Simulation summary

crystal  space group  system  functional  remark  result  measured
tetragonal Mg6ZnO7  I4/mmm  under biaxial strain of +1.6% in the (110) plane  TASK  -  computed direct gap E_g,dir 5.441 eV  -
rhombohedral Na4LiI5  R-3m  under biaxial strain of -1% in the (11-20) plane  hybrid DFT (HSE06)  -  computed direct gap E_g,dir 4.691 eV; energy difference ΔE with respect to the unstrained lattice 0.359 meV per atom; mean in-plane stress σ_∥ (positive = tensile) -0.308 GPa  -
orthorhombic Al3BAs3Sb  Amm2  uniaxially strained by -3% along [001], zero transverse strain  r²SCANh  -  computed direct gap E_g,dir 1.480 eV  -
velikite (Cu2HgSnS4)  -  under uniaxial strain of -1% in the [110] direction  HISS  -  computed direct gap E_g,dir 1.406 eV; energy difference ΔE with respect to the unstrained lattice 0.562 meV per atom; σ (uniaxial, tension positive) -0.839 GPa  unstrained Cu2HgSnS4 (I-42m): optical gap 0.9 eV (at an unstated temperature)
rhombohedral HgSnCl6  R-3  -  DFT (r2SCAN)  -  computed direct gap E_g,dir 1.929 eV  -
monoclinic Zr4Se7S  Cm  -  DD-r²SCANH+SOC  -  computed direct gap E_g,dir 1.004 eV  -
tetragonal ZrGeO4  P4/nbm  +2% biaxial (001) strain at constant perpendicular cell length  DSH  -  computed direct gap E_g,dir 6.302 eV  -
monoclinic Li2Mg2TlGaO6  C2  under biaxial strain of +0.75% in the (001) plane  DD-r²SCANH  -  computed direct gap E_g,dir 4.554 eV  -
rhombohedral Pb7S5Se2  R-3m  under an applied pressure of 6 GPa  DFT (r2SCAN)  -  computed direct gap E_g,dir 0.317 eV  -
tetragonal Cs2AuH5  I4mm  under biaxial strain of -3% in the (001) plane  MS2  -  computed direct gap E_g,dir 1.554 eV  -
chalcopyrite AgAlSe2  -  under an applied pressure of 2 GPa  HISS+SOC  -  computed direct gap E_g,dir 2.837 eV  AgAlSe2 (I-42d) at ambient pressure: band gap 2.55 eV
CaV2O6  C2/m  +1% uniaxial strain along [001], other dimensions held  LAK  -  computed direct gap E_g,dir 3.382 eV  -
orthorhombic Hg5SeTe4  Imm2  cell parameters taken from Cd5SeTe4  r²SCAN0  -  computed direct gap E_g,dir 0.404 eV  -
rhombohedral HfSn2Se6  R-3  +2% biaxial (0001) strain at constant perpendicular cell length  HSE06+D3  -  computed direct gap E_g,dir 1.158 eV; energy difference ΔE with respect to the unstrained lattice 7.738 meV per atom; mean in-plane stress σ_∥ (positive = tensile) 2.304 GPa  -
rhombohedral ZnHfO3  R-3  under an applied pressure of 6 GPa  HSE06@PBE  -  computed direct gap E_g,dir 6.266 eV  -
AlB3N4  P-43m  +3% uniaxial strain along [111]  DFT-PBEsol  -  computed direct gap E_g,dir 3.305 eV  -
monoclinic Al7InO12  Pm  -  hybrid DFT (HSE06)  -  computed direct gap E_g,dir 4.688 eV  -
rhombohedral MgPb4S2Se3(11-20) surface  R3m  4.2 Å thin film  r²SCAN+rVV10  doubtful: the cells may differ in a second way, such as a distortion that only some of them made, so their differences needn't come from the stated change  computed direct gap E_g,dir 2.379 eV  -
orthorhombic N  C2221  under an applied pressure of 2 GPa  HSE06+D3  -  computed direct gap E_g,dir 9.391 eV  N2 (Pa-3): optical gap 8.5 eV (film, 6 K, VUV absorption)
BaPb2Te3  P-3m1  +1% biaxial strain in the (0001) plane, other dimensions held  DFT-PBEsol  -  computed direct gap E_g,dir 1.146 eV  -
monoclinic In2GaAlAs3P  Cm  under biaxial strain of +1% in the (001) plane  hybrid DFT (HSE06)  -  computed direct gap E_g,dir 1.230 eV; energy difference ΔE with respect to the unstrained lattice 1.876 meV per atom; mean in-plane stress σ_∥ (positive = tensile) 1.197 GPa  -
orthorhombic Cu2SiSeTe2(010) surface  Cmc21  3.5 Å thin film  DFT (r2SCAN)  -  computed direct gap E_g,dir 1.375 eV  -
cubic Ra2ZrSnO6  Fm-3m  -  optB88-vdW  -  computed direct gap E_g,dir 3.809 eV  -
tetragonal LiCuSO4  I-4  -  hybrid DFT (HSE06)  -  computed direct gap E_g,dir 4.120 eV  -
monoclinic ZrS3  P21/m  -  DD-RSH-CAM  -  computed direct gap E_g,dir 2.222 eV  smallest direct gap 2.57 eV (ZrSe3 type, single crystal, E perpendicular to b, optical absorption)
orthorhombic BaSnF6  Cmme  -  hybrid DFT (HSE06)  -  computed direct gap E_g,dir 6.914 eV  -
monoclinic InGaAl4P2Bi4  Cm  -  hybrid DFT (HSE06)  -  computed direct gap E_g,dir 0.302 eV; hole effective mass (harmonic mean over directions) 0.057 m_0  -
BaYLiS3  P21/m  -  B1WC  -  computed direct gap E_g,dir 2.708 eV  -
orthorhombic NaYSeTe  I212121  -  hybrid DFT (HSE06)  -  computed direct gap E_g,dir 2.881 eV  -
tetragonal GeZrO3  P4mm  -  HLE17  -  computed direct gap E_g,dir 2.969 eV  -
orthorhombic InAl4PAs4  Imm2  -  PBE0+SOC  -  computed direct gap E_g,dir 2.561 eV  -
antifluorite Rb2O(110) surface  -  14.2 Å thin film  TM  -  computed direct gap E_g,dir 0.806 eV  -